First-principles data

compound & symmetry & system & method & remark & γ [mJ/(mol K²)] & experiment \\
\hline
rhombohedral Ag2 Al4 Ni1 & #166 & - & PBEsol+DMFT & - & 4.648 & - \\
TiCo7 & Fm-3m & on the lattice of TiRh7 & PBEsol+DMFT & - & 249.12 & - \\
rhombohedral Ni1 Pt1 & #166 & - & PBEsol+DMFT & - & 19.520 & Pt0.5Ni0.5 (alloy, disordered fcc, Fm-3m): Sommerfeld coefficient = 12.81 mJ/(mol K²) (polycrystal, disordered, low-temperature specific heat) \\
hexagonal Ni2 Si3 & #194 & - & PBEsol+DMFT & - & 3.270 & - \\
rhombohedral Pd3 Te2 & #155 & (0001) surface, 7.9 Å thick & PBEsol+DMFT & - & 10.680 & - \\
C3 Nb4 V2 & - & (10-10)-oriented film, ~9 Å thick ({11-20} of the parent hexagonal lattice) & PBEsol+DMFT & - & 17.442 & - \\
rhombohedral Al2 In1 Ni3 & #166 & - & PBEsol+DMFT & - & 10.014 & - \\
tetragonal Ni3 Pd1 & #123 & - & PBEsol+DMFT & - & 100.36 & - \\
monoclinic Co1 Ni2 Se4 & #12 & (010) surface, 7.2 Å thick & PBEsol+DMFT & - & 10.528 & - \\
orthorhombic Hf5 Mo1 & #65 & - & PBEsol+DMFT & - & 15.126 & - \\
hexagonal Co2 Ge2 Ni1 & #187 & (11-20) surface, 3.9 Å thick & PBEsol+DMFT & not the ground state & 50.20 & - \\
Rh3IrAl4 & P4/mmm & - & PBEsol+DMFT & - & 4.864 & - \\
monoclinic Ag1 Ni3 Sb1 Sn2 & #8 & biaxial ε∥ = +1.5%, (100) plane & PBEsol+DMFT & - & 8.883 & - \\
orthorhombic Cr1 Rh1 Te1 & #63 & at a pressure of 4 GPa & PBEsol+DMFT & - & 4.662 & - \\
trigonal C4 Hf2 Ta1 V3 & #164 & - & PBEsol+DMFT & - & 32.45 & - \\
orthorhombic As1 Co1 V1 & #62 & (001) surface, 13.7 Å thick & PBEsol+DMFT & - & 13.056 & - \\
trigonal Hf9 Nb1 O3 Ta2 & #164 & -1.5% [0001] uniaxial strain & PBEsol+DMFT & - & 20.70 & - \\
cubic Ag1 Al1 Pt1 Ru1 & #216 & - & PBEsol+DMFT & - & 19.856 & - \\
LiCo2Si & Fm-3m & - & PBEsol+DMFT & - & 4.788 & - \\
orthorhombic Cr1 Ir2 Zn1 & #65 & - & PBEsol+DMFT & - & 8.108 & - \\
Fe2Zn2Ge & P-3m1 & - & PBEsol+DMFT & - & 92.65 & - \\
orthorhombic Al2 Nb1 S8 Ta1 & #71 & - & PBEsol+DMFT & - & 3.58 & - \\
tetragonal Co1 Zr2 & #140 & - & PBEsol+DMFT & - & 9.258 & Sommerfeld coefficient = 27.99 mJ/(mol K²) (at a low temperature, by calorimetry) \\
Ti6InGaO2 & Amm2 & - & PBEsol+DMFT & - & 19.12 & - \\
TiCoGe & P-62m & at 5 GPa & PBEsol+DMFT & - & 8.178 & - \\
trigonal Co1 Ir1 & #164 & - & PBEsol+DMFT & - & 23.58 & - \\
tetragonal Ni2 Si2 W1 & #139 & same cell size and shape as NbNi2Si2 & PBEsol+DMFT & - & 2.225 & - \\
trigonal Ag1 Au2 Co1 In2 & #156 & - & PBEsol+DMFT & - & 21.876 & - \\
Ni2AgGa2 & P-3m1 & on the lattice of Pt2AgGa2 & PBEsol+DMFT & - & 8.650 & - \\
C54 TiGe2 & - & -1% [001] uniaxial strain & PBEsol+DMFT & - & 2.697 & - \\
tetragonal Hg1 Ti1 & #123 & (110) surface, 12.7 Å thick & PBEsol+DMFT & - & 14.480 & - \\
tetragonal Ba1 Pd1 Si3 & #107 & (100) surface, 4.4 Å thick & PBEsol+DMFT & - & 5.875 & - \\